Task: estimate the r²SCAN and r²SCAN+rVV10 result for trigonal Mg₃Bi₂.
Answer: electronic dielectric constant 14.9, ionic permittivity 14.7, index of refraction 3.86, birefringence Δn 0.346, R (below E_g) 0.346 and electronic polarizability α_e 27.1 Å³ per formula unit

Task: estimate the r²SCAN+U and HSE06 result for Ag2CoAlF7 in P-1.
Answer: electronic dielectric constant 2.41, index of refraction 1.55, birefringence Δn 0.007, R (below E_g) 0.047, electronic polarizability α_e 10.6 Å³ per formula unit and largest ω_LO among the polar modes 681 cm^-1

Q: What does r²SCAN and r²SCAN+rVV10 give for TlTbP₂Se₆ in P2₁?
A: The electronic dielectric constant is 7.51, the ionic permittivity is 4.92, the index of refraction is 2.74, the birefringence Δn is 0.045, the R (below E_g) is 0.217 and the electronic polarizability α_e is 42.3 Å³ per formula unit.

Q: What does r²SCAN+U give for Y₂CoRhO₆ in P2₁/c?
A: The electronic dielectric constant is 7.32, the ionic permittivity is 8.86, the index of refraction is 2.71, the birefringence Δn is 0.125, the R (below E_g) is 0.212 and the electronic polarizability α_e is 17.6 Å³ per formula unit.

Task: estimate the HSE06 result for Bi₅V₂O₁₂ in C2.
Answer: electronic dielectric constant 6.45, index of refraction 2.54, birefringence Δn 0.220, R (below E_g) 0.189 and electronic polarizability α_e 41.5 Å³ per formula unit

Q: What does r²SCAN give for Ca₄As₂S in I4̄2d?
A: The electronic dielectric constant is 7.20, the ionic permittivity is 12.2, the index of refraction is 2.68, the birefringence Δn is 0.031, the R (below E_g) is 0.209 and the electronic polarizability α_e is 27.7 Å³ per formula unit.

Task: estimate the r²SCAN result for LiDyP₄O₁₂ in C2/c.
Answer: electronic dielectric constant 2.61, ionic permittivity 3.61, index of refraction 1.62, birefringence Δn 0.020, R (below E_g) 0.055 and electronic polarizability α_e 18.4 Å³ per formula unit

Task: estimate the r²SCAN result for NaAuO₂ in Cmcm.
Answer: electronic dielectric constant 4.01, ionic permittivity 3.40, index of refraction 2.00, birefringence Δn 0.735, R (below E_g) 0.112 and electronic polarizability α_e 7.02 Å³ per formula unit

Task: estimate the r²SCANh result for dolomite-type BaTi(BO₃)₂.
Answer: electronic dielectric constant 3.62, minimum optical phonon frequency at q = 0 90 cm^-1 and highest optical phonon frequency for q → 0 including the nonanalytic term 1424 cm^-1

Q: What does PBEsol give for Pb₂InPaS₆ in P2₁/c?
A: The electronic dielectric constant is 10.39, the minimum optical phonon frequency at q = 0 is 29 cm^-1, the highest optical phonon frequency for q → 0 including the nonanalytic term is 363 cm^-1, the mean Born dynamical charge on In is 4.51 e and the largest principal refractive index is 3.27.

In the lab, Sr3SiO5 (P4/ncc) shows a refractive index of 1.785 (at 589 nm, least principal value).
Task: estimate the HSE06 result for Sr₃SiO₅ in I4/mcm.
Answer: electronic dielectric constant 3.15, index of refraction 1.78, birefringence Δn 0.001, R (below E_g) 0.078 and electronic polarizability α_e 12.7 Å³ per formula unit

Task: estimate the HSE06 result for Bi₂(SeO₃)₂(SeO₄) in C2/c.
Answer: electronic dielectric constant 3.82, index of refraction 1.96, birefringence Δn 0.172, R (below E_g) 0.104 and electronic polarizability α_e 26.1 Å³ per formula unit

In experiments on CuGaTe2 (I-42d), the electronic permittivity is 8 (chalcopyrite, from refractive index squared).
Q: What does HSE06+D3 give for chalcopyrite CuGaTe₂?
A: The electronic dielectric constant is 9.42, the minimum optical phonon frequency at q = 0 is 55 cm^-1 and the highest optical phonon frequency for q → 0 including the nonanalytic term is 236 cm^-1.

Task: estimate the r²SCAN result for BaZnP₂O₇ in P1̄.
Answer: electronic dielectric constant 2.84, ionic permittivity 5.93, index of refraction 1.69, birefringence Δn 0.047, R (below E_g) 0.065 and electronic polarizability α_e 13.1 Å³ per formula unit

Q: What does r²SCAN+U+rVV10 and HSE06 give for MoF₄ in P1?
A: The electronic dielectric constant is 2.79, the ionic permittivity is 2.97, the index of refraction is 1.67, the birefringence Δn is 0.219, the R (below E_g) is 0.063 and the electronic polarizability α_e is 5.49 Å³ per formula unit.

Experimentally, Gd2CuO4 (I4/mmm) has an electronic permittivity of 5.9 (single crystal, in the basal plane, 300 K, infrared reflectance).
Task: estimate the r²SCAN with independent particles and HSE06's gap result for Gd2CuO4 in I4/mmm (on the r2SCAN structure).
Answer: electronic dielectric constant 5.11

In experiments on LaBO3 (Pnma), the refractive index is 1.877 (powder, at 589 nm, middle principal value, grain immersion in white light).
Q: What does r²SCAN give for monoclinic LaBO₃?
A: The electronic dielectric constant is 3.49, the ionic permittivity is 10.5, the index of refraction is 1.87, the birefringence Δn is 0.149, the R (below E_g) is 0.091 and the electronic polarizability α_e is 6.96 Å³ per formula unit.

Task: estimate the r²SCAN and r²SCAN+rVV10 result for GaSe₂ in P1̄.
Answer: electronic dielectric constant 6.34, ionic permittivity 3.02, index of refraction 2.52, birefringence Δn 0.443, R (below E_g) 0.186 and electronic polarizability α_e 12.2 Å³ per formula unit

Q: What does r²SCAN give for PrTm₃S₆ in P2₁/m?
A: The electronic dielectric constant is 6.34, the ionic permittivity is 8.97, the index of refraction is 2.52, the birefringence Δn is 0.037, the R (below E_g) is 0.186 and the electronic polarizability α_e is 35.2 Å³ per formula unit.

Q: What does HSE06 give for Ba(VO)₂(PO₄)₂ in P2₁/c?
A: The electronic dielectric constant is 3.09, the index of refraction is 1.76, the birefringence Δn is 0.058, the R (below E_g) is 0.076 and the electronic polarizability α_e is 19.2 Å³ per formula unit.

In experiments on SrTiO3 (Pm-3m), the electronic permittivity is 6.1 (refractive index squared).
Task: estimate the r²SCANh result for cubic perovskite SrTiO₃.
Answer: electronic dielectric constant 5.23, minimum optical phonon frequency at q = 0 -85 cm^-1 and highest optical phonon frequency for q → 0 including the nonanalytic term 788 cm^-1

Task: estimate the r²SCAN result for HgZnS₂ in Pmc2₁.
Answer: electronic dielectric constant 6.86, ionic permittivity 6.56, index of refraction 2.62, birefringence Δn 0.052, R (below E_g) 0.200 and electronic polarizability α_e 14.2 Å³ per formula unit

Q: What does HSE06 give for Sc₂(CH₂O₂N)(OCN)(OH)₃F in P1?
A: The electronic dielectric constant is 2.53, the minimum optical phonon frequency at q = 0 is 61 cm^-1 and the highest optical phonon frequency for q → 0 including the nonanalytic term is 3824 cm^-1.

Task: estimate the HSE06 result for Cu₂CdGeTe₂S₂ in Fmm2.
Answer: electronic dielectric constant 8.67, index of refraction 2.95, birefringence Δn 0.161, R (below E_g) 0.243 and electronic polarizability α_e 32.9 Å³ per formula unit